Calculated properties

SrY2S3 (space group Immm)
functional: r²SCAN
energy above the hull (EAH): 50 meV/atom
cohesive energy E_c: 5.43 eV per atom
density of states at the Fermi level: 0.35 per eV per atom
bare Sommerfeld coefficient: 4.92 mJ/(mol K²)
ρ_calc: 4.39 g/cm3

YNi4Sn (space group Cmmm)
functional: r²SCAN
energy above the hull (EAH): 19 meV/atom
cohesive energy E_c: 4.69 eV per atom
density of states at the Fermi level: 0.79 per eV per atom
bare Sommerfeld coefficient: 11.16 mJ/(mol K²)
ρ_calc: 8.17 g/cm3
DFT+SOC formation energy: -0.358 eV per atom

hexagonal Bi2Ge2Te5 (space group P-3m1)
functional: r²SCAN+rVV10
energy above the hull (EAH): 54 meV/atom
cohesive energy E_c: 3.00 eV per atom
density of states at the Fermi level: 0.06 per eV per atom
bare Sommerfeld coefficient: 1.26 mJ/(mol K²)
ρ_calc: 7.07 g/cm3
DFT+SOC formation energy: -0.102 eV per atom
experimental value: density 7.244 g/cm³ (trigonal, from X-ray cell), formation enthalpy -210 kJ/mol, or -0.2418 eV/atom (powder, 298 K, EMF of concentration cells)

Sc2Pt6B (space group R-3m)
functional: r²SCAN
energy above the hull (EAH): 34 meV/atom
cohesive energy E_c: 6.39 eV per atom
density of states at the Fermi level: 0.33 per eV per atom
bare Sommerfeld coefficient: 7.02 mJ/(mol K²)
ρ_calc: 15.4 g/cm3
DFT+SOC formation energy: -0.981 eV per atom

Hf2RhGa3 (space group Cm)
functional: r²SCAN
energy above the hull (EAH): 62 meV/atom
cohesive energy E_c: 5.09 eV per atom
density of states at the Fermi level: 0.46 per eV per atom
bare Sommerfeld coefficient: 6.48 mJ/(mol K²)
ρ_calc: 10.98 g/cm3
DFT+SOC formation energy: -0.644 eV per atom

Cu2NiBS4 (space group I-4)
functional: r²SCAN
energy above the hull (EAH): 5 meV/atom
cohesive energy E_c: 4.23 eV per atom
density of states at the Fermi level: 0.20 per eV per atom
bare Sommerfeld coefficient: 3.84 mJ/(mol K²)
ρ_calc: 4.34 g/cm3

Mg5InGa (space group P4/mmm)
functional: r²SCAN
energy above the hull (EAH): 49 meV/atom
cohesive energy E_c: 2.05 eV per atom
density of states at the Fermi level: 0.30 per eV per atom
bare Sommerfeld coefficient: 4.97 mJ/(mol K²)
ρ_calc: 3.24 g/cm3

Nb4H3Se2S6 (space group P-6m2)
functional: r²SCAN+rVV10
energy above the hull (EAH): 7 meV/atom
cohesive energy E_c: 4.88 eV per atom
density of states at the Fermi level: 0.09 per eV per atom
bare Sommerfeld coefficient: 3.1 mJ/(mol K²)
ρ_calc: 4.83 g/cm3

AcScMgGe2 (space group I-4m2)
functional: r²SCAN
energy above the hull (EAH): 13 meV/atom
cohesive energy E_c: 4.18 eV per atom
density of states at the Fermi level: 0.23 per eV per atom
bare Sommerfeld coefficient: 2.75 mJ/(mol K²)
ρ_calc: 6.08 g/cm3
DFT+SOC formation energy: -0.773 eV per atom

Ti3Pt2In3 (space group P-62m)
functional: r²SCAN
energy above the hull (EAH): 0.0 meV/atom
cohesive energy E_c: 4.72 eV per atom
density of states at the Fermi level: 0.34 per eV per atom
bare Sommerfeld coefficient: 6.32 mJ/(mol K²)
ρ_calc: 10.07 g/cm3
DFT+SOC formation energy: -0.637 eV per atom

Na3Ba(O2)4 (space group I4/mmm)
functional: r²SCAN
energy above the hull (EAH): 49 meV/atom
cohesive energy E_c: 3.45 eV per atom
density of states at the Fermi level: 0.48 per eV per atom
bare Sommerfeld coefficient: 13.7 mJ/(mol K²)
ρ_calc: 3.29 g/cm3

TiRh2Zn (space group Fm-3m)
functional: r²SCAN
energy above the hull (EAH): 0.0 meV/atom
cohesive energy E_c: 5.12 eV per atom
density of states at the Fermi level: 0.11 per eV per atom
bare Sommerfeld coefficient: 1.04 mJ/(mol K²)
ρ_calc: 9.59 g/cm3

WAs2 (space group Cmc2_1)
functional: r²SCAN
energy above the hull (EAH): 68 meV/atom
cohesive energy E_c: 4.58 eV per atom
density of states at the Fermi level: 0.18 per eV per atom
bare Sommerfeld coefficient: 1.26 mJ/(mol K²)
ρ_calc: 10.8 g/cm3
DFT+SOC formation energy: 0.008 eV per atom

Pt3Zn (space group C2/m)
functional: r²SCAN
energy above the hull (EAH): 43 meV/atom
cohesive energy E_c: 4.95 eV per atom
density of states at the Fermi level: 0.81 per eV per atom
bare Sommerfeld coefficient: 7.64 mJ/(mol K²)
ρ_calc: 18.21 g/cm3
DFT+SOC formation energy: -0.304 eV per atom

Sr5GaGe2 (space group I4/mcm)
functional: r²SCAN
energy above the hull (EAH): 56 meV/atom
cohesive energy E_c: 3.00 eV per atom
density of states at the Fermi level: 0.35 per eV per atom
bare Sommerfeld coefficient: 6.64 mJ/(mol K²)
ρ_calc: 3.98 g/cm3

YIn2Sn2 (space group Cmcm)
functional: r²SCAN
energy above the hull (EAH): 77 meV/atom
cohesive energy E_c: 3.42 eV per atom
density of states at the Fermi level: 0.48 per eV per atom
bare Sommerfeld coefficient: 5.60 mJ/(mol K²)
ρ_calc: 7.10 g/cm3
DFT+SOC formation energy: -0.334 eV per atom

MgAu3In (space group Cm)
functional: r²SCAN
energy above the hull (EAH): 54 meV/atom
cohesive energy E_c: 3.22 eV per atom
density of states at the Fermi level: 0.23 per eV per atom
bare Sommerfeld coefficient: 2.70 mJ/(mol K²)
ρ_calc: 13.21 g/cm3
DFT+SOC formation energy: -0.352 eV per atom

Sr3Ca2Al5Sn (space group P-6m2)
functional: r²SCAN
energy above the hull (EAH): 61 meV/atom
cohesive energy E_c: 3.19 eV per atom
density of states at the Fermi level: 0.37 per eV per atom
bare Sommerfeld coefficient: 9.6 mJ/(mol K²)
ρ_calc: 3.26 g/cm3
DFT+SOC formation energy: -0.392 eV per atom

Ti2CrCoIr2Ga2 (space group P-4m2)
functional: r²SCAN
energy above the hull (EAH): 0.0 meV/atom
cohesive energy E_c: 5.37 eV per atom
density of states at the Fermi level: 0.15 per eV per atom
bare Sommerfeld coefficient: 2.72 mJ/(mol K²)
ρ_calc: 10.94 g/cm3
DFT+SOC formation energy: -0.671 eV per atom

MgRuCuZn (space group Pmmm)
functional: r²SCAN
energy above the hull (EAH): 70 meV/atom
cohesive energy E_c: 3.43 eV per atom
density of states at the Fermi level: 0.40 per eV per atom
bare Sommerfeld coefficient: 3.80 mJ/(mol K²)
ρ_calc: 7.71 g/cm3

Co2GaGe (space group P4/mmm)
functional: r²SCAN
energy above the hull (EAH): 90 meV/atom
cohesive energy E_c: 4.10 eV per atom
density of states at the Fermi level: 0.32 per eV per atom
bare Sommerfeld coefficient: 3.00 mJ/(mol K²)
ρ_calc: 9.17 g/cm3

CoTaTe3 (space group P2_1/m)
functional: r²SCAN+rVV10
energy above the hull (EAH): 44 meV/atom
cohesive energy E_c: 4.47 eV per atom
density of states at the Fermi level: 0.35 per eV per atom
bare Sommerfeld coefficient: 4.15 mJ/(mol K²)
ρ_calc: 8.00 g/cm3
DFT+SOC formation energy: -0.294 eV per atom

LaY2P3 (space group Immm)
functional: r²SCAN
energy above the hull (EAH): 27 meV/atom
cohesive energy E_c: 5.55 eV per atom
density of states at the Fermi level: 0.06 per eV per atom
bare Sommerfeld coefficient: 0.78 mJ/(mol K²)
ρ_calc: 4.60 g/cm3

Zr2CrPt (space group P4/mmm)
functional: r²SCAN
energy above the hull (EAH): 172 meV/atom
cohesive energy E_c: 5.58 eV per atom
density of states at the Fermi level: 0.72 per eV per atom
bare Sommerfeld coefficient: 6.76 mJ/(mol K²)
ρ_calc: 10.01 g/cm3
DFT+SOC formation energy: -0.440 eV per atom